Simulation summary

According to r2SCAN+U shifted to the HSE06 gap, MgV3O(PO4)3 (P21, No. 4) has a long-wavelength index of refraction of 1.80, an ε_∞ of 3.23, a refractive index at 589 nm of 1.90, a birefringence in the long-wavelength limit of 0.091, a 589 nm birefringence of 0.190 and an energy at which direct absorption first reaches 1 per micrometre of 2.34 eV.
According to r2SCAN+rVV10, the AlTi4N3(0001) (P63/mmc)/HfZrO4(102) (P21) [ferroelectric hafnia (210)] interface (remark: this method failed a lab check: work of separation) has an interfacial work of separation of 2.17 J/m2.
At the r2SCAN+rVV10 level, Pb2SbAt (R-3m) shows a V_zz(Pb) of 8.81 ×10²¹ V/m², an electric field gradient asymmetry η at the lead nucleus of 0.00, a V_zz(Sb) of -5.37 ×10²¹ V/m², an electric field gradient asymmetry η at the antimony nucleus of 0.00, a size of the Sb NMR quadrupolar coupling C_Q of 70.5 MHz and a highest ν_NQR(Sb) of 21.2 MHz.
At the r2SCAN+D3(BJ)-ATM level, Ag2ZnSiO4 (Pc) (-0.5% uniaxial strain along [001]) shows an average volume per atom of 12.8 Å³ per atom. When unstrained Ag2ZnSiO4 (Pc) is measured, the volume is 12.98 Å³/atom (diffraction).
At the r2SCAN+U level, CaMn8O16 (Pc, No. 7) shows a b-axis electron effective mass of 5.4 m_0 and a m_e* (5° from a*) of 6.3 m_0.
According to DFT-r2SCAN, K2Sb(SO4)F3 (P212121, No. 19) has an electron effective mass of 4.10 m_0.
At the DFT-r2SCAN level, ScZrZn6 (Amm2, No. 38) shows a bulk modulus K of 100 GPa.
At the r2SCAN+rVV10 level, Si4ON5H (Cm, No. 8) shows an average volume per atom of 10.8 Å³ per atom.
According to DFT-r2SCAN, amorphous Co66B28W6 (remark: a learned potential made the glass) has a harmonic lattice specific heat C_V at 500 K of 0.438 kJ/(kg K) and a harmonic lattice specific heat C_V at 600 K of 0.448 kJ/(kg K).
According to DFT-r2SCAN, Ca2Zn2Sn (Immm) has an average volume per atom of 24.0 Å³ per atom.
According to SevenNet-l3i5+D3(BJ) (machine-learned potential), Cu2CdSiS4 (Pmn21) has a formation enthalpy of -0.59 eV/atom.
According to r2SCAN+U+rVV10, InTiVI6 (C2, No. 5) has a m*_h,∥c of 0.48 m_0, a hole effective mass along the b axis of 0.56 m_0 and a m_h* along a of 0.57 m_0.